Calculated properties

* Cu2ZnSiS3Se (Cm): r²SCAN lowest Γ-point phonon frequency excluding acoustic modes (imaginary reported as negative) 78.10 cm⁻¹, mean high-frequency relative permittivity 7.104, direction-averaged n(0) 2.665
* Cd2ZnSe3 (I-4m2), P = 1.5 GPa: GGA-PBEsol lowest Γ-point phonon frequency excluding acoustic modes (imaginary reported as negative) 39.03 cm⁻¹, orientation-averaged phonon thermal conductivity at 300 K 4.774 W m-1 K-1, basal-plane (⊥ c) lattice thermal conductivity at T = 300 K 5.204 W m-1 K-1, mean κ_lat of the monoisotopic crystal at T = 300 K 4.870 W m-1 K-1; vs lab value: Cd2ZnSe3 (alloy, P63mc) at ambient pressure: thermal conductivity = 2.449 W/(m K) (295 K, photopyroelectric diffusivity and effusivity)
* Sc3GaO (Pm-3m), in the Sc3AlO lattice: GGA-PBEsol lowest Γ-point phonon frequency excluding acoustic modes (imaginary reported as negative) 140.9 cm⁻¹
* CuGaSeTe (I212121), +0.8% biaxial strain in the (100) plane: r²SCAN lowest Γ-point phonon frequency excluding acoustic modes (imaginary reported as negative) 60.42 cm⁻¹
* Ta2PtPd (Cmmm), +1% biaxial strain parallel to (001): GGA-PBEsol lowest Γ-point phonon frequency excluding acoustic modes (imaginary reported as negative) 62.47 cm⁻¹
* Ga3AlPAs3 (Pmm2), uniaxial [010] strain of +1.5%: r²SCAN lowest Γ-point phonon frequency excluding acoustic modes (imaginary reported as negative) 73.45 cm⁻¹, mean high-frequency relative permittivity 10.22, direction-averaged n(0) 3.197
* orthorhombic WP, +3% biaxial strain parallel to (001): HSE06 lowest Γ-point phonon frequency excluding acoustic modes (imaginary reported as negative) 124.5 cm⁻¹
* YMn2Ga2 (I4/mmm): r²SCAN (remark: not the ground state) lowest Γ-point phonon frequency excluding acoustic modes (imaginary reported as negative) 124.0 cm⁻¹
* VMoSiGe (Pmm2): PET-OMAD-S (machine-learned potential) lowest Γ-point phonon frequency excluding acoustic modes (imaginary reported as negative) 80.46 cm⁻¹
* B1 AlN, biaxially strained by -3.6% in the (001) plane, cell otherwise fixed: GGA-PBEsol lowest Γ-point phonon frequency excluding acoustic modes (imaginary reported as negative) 439.0 cm⁻¹, mean high-frequency relative permittivity 4.960, direction-averaged n(0) 2.227, double refraction (ne − no) 0.039; vs lab value: unstrained AlN (P63mc): electronic permittivity = 4.6, refractive index = 2.15 (at 413.3 nm)
* TiZrTaSe6 (P3m1): r²SCAN+rVV10 lowest Γ-point phonon frequency excluding acoustic modes (imaginary reported as negative) 21.52 cm⁻¹
* HfZrAg2 (P4mm): GGA-PBEsol lowest Γ-point phonon frequency excluding acoustic modes (imaginary reported as negative) 118.6 cm⁻¹, phonon-limited basal-plane resistivity at 300 K 13.87 μΩ cm, phonon-limited resistivity along the c axis at 300 K 16.88 μΩ cm, EPC constant λ 0.259, conduction-electron mean free path at 300 K 9.201 nm
* HfPtAuCu (I-4m2): GGA-PBEsol lowest Γ-point phonon frequency excluding acoustic modes (imaginary reported as negative) 91.84 cm⁻¹
* LaCuAs (P6_3/mmc): r²SCAN lowest Γ-point phonon frequency excluding acoustic modes (imaginary reported as negative) 88.85 cm⁻¹
* TaMoSi2P2 (P4mm): PET-OMAD-S (machine-learned potential) lowest Γ-point phonon frequency excluding acoustic modes (imaginary reported as negative) 130.6 cm⁻¹
* B4AlSb3As2 (Imm2), +2.25% uniaxial strain along [001], other dimensions held: GGA-PBEsol lowest Γ-point phonon frequency excluding acoustic modes (imaginary reported as negative) 61.05 cm⁻¹
* NbWSiC3 (P3m1), -1.6% biaxial strain in the (10-10) plane: r²SCAN lowest Γ-point phonon frequency excluding acoustic modes (imaginary reported as negative) 86.87 cm⁻¹
* AgHg2InS4 (I-42m), +2% uniaxial strain along [001]: LDA lowest Γ-point phonon frequency excluding acoustic modes (imaginary reported as negative) 20.41 cm⁻¹
* HfCuSn (P4/nmm): HSE06 lowest Γ-point phonon frequency excluding acoustic modes (imaginary reported as negative) 55.04 cm⁻¹
* V5Ru (Cmmm), -1.5% biaxial strain parallel to (100): GGA-PBEsol lowest Γ-point phonon frequency excluding acoustic modes (imaginary reported as negative) 217.1 cm⁻¹
* Y4PSe2Te (P2/m): MACE-MPA-0 (machine-learned potential) lowest Γ-point phonon frequency excluding acoustic modes (imaginary reported as negative) 70.94 cm⁻¹
* LiInTe2 (P-3m1), at 4 GPa: PBE0+SOC lowest Γ-point phonon frequency excluding acoustic modes (imaginary reported as negative) 97.75 cm⁻¹
* Ti2FeH2 (I4/mmm): SevenNet-l3i5 (machine-learned potential) lowest Γ-point phonon frequency excluding acoustic modes (imaginary reported as negative) 132.6 cm⁻¹
* Sr2CdO2Br2 (C2/m): WC lowest Γ-point phonon frequency excluding acoustic modes (imaginary reported as negative) 64.43 cm⁻¹
* NbO (Pm-3m), uniaxial [111] strain of -0.5%: HSE06 lowest Γ-point phonon frequency excluding acoustic modes (imaginary reported as negative) 138.8 cm⁻¹
* MgHg3O4 (P-43m): MACE-MPA-0 (machine-learned potential) lowest Γ-point phonon frequency excluding acoustic modes (imaginary reported as negative) 39.58 cm⁻¹
* RbNbSe3 (Cmc21), -1% biaxial strain in the (001) plane: GGA-PBEsol lowest Γ-point phonon frequency excluding acoustic modes (imaginary reported as negative) -27.52 cm⁻¹
* GaAl2B2N5 (Cm), +5.4% shear strain between [001] and [010]: r²SCAN lowest Γ-point phonon frequency excluding acoustic modes (imaginary reported as negative) 179.5 cm⁻¹
* Bi2Sc2AlN5 (R3m): r²SCAN lowest Γ-point phonon frequency excluding acoustic modes (imaginary reported as negative) 24.34 cm⁻¹
* BaHfP2 (R-3m): r²SCAN lowest Γ-point phonon frequency excluding acoustic modes (imaginary reported as negative) 82.71 cm⁻¹
* CrB-type NbB (Cmcm), +1.6% biaxial strain parallel to (001): SevenNet-0 (machine-learned potential) lowest Γ-point phonon frequency excluding acoustic modes (imaginary reported as negative) 113.1 cm⁻¹
* FeCuO (P4/nmm): GGA-PBEsol (remark: not the ground state; doubtful) lowest Γ-point phonon frequency excluding acoustic modes (imaginary reported as negative) 87.99 cm⁻¹